[r2SCAN] RhCuGa2 [Fm-3m]: bulk elastic modulus = 164 GPa
[r2SCAN] PdAu2 [Immm, No. 71]: bulk elastic modulus = 165 GPa
[PBEsol] Mn4AlC2As [P-6m2, No. 187]: bulk elastic modulus = 202 GPa
[r2SCAN+U+rVV10] NiWO4 [P2/c, No. 13]: bulk elastic modulus = 181 GPa [observed: bulk modulus 137 GPa (monoclinic wolframite, powder, high-pressure synchrotron XRD)]
[PBEsol] AgCaSbO4 [I-4, No. 82]: bulk elastic modulus = 38 GPa
[r2SCAN+rVV10] La4ThSbTe4 [I4/m, No. 87]: bulk elastic modulus = 65 GPa
[r2SCAN+U] Ruddlesden–Popper Sr3V2O7 [I4/mmm]: bulk elastic modulus = 144 GPa
[r2SCAN] BaTa5O8 [P4/m, No. 83]: bulk elastic modulus = 199 GPa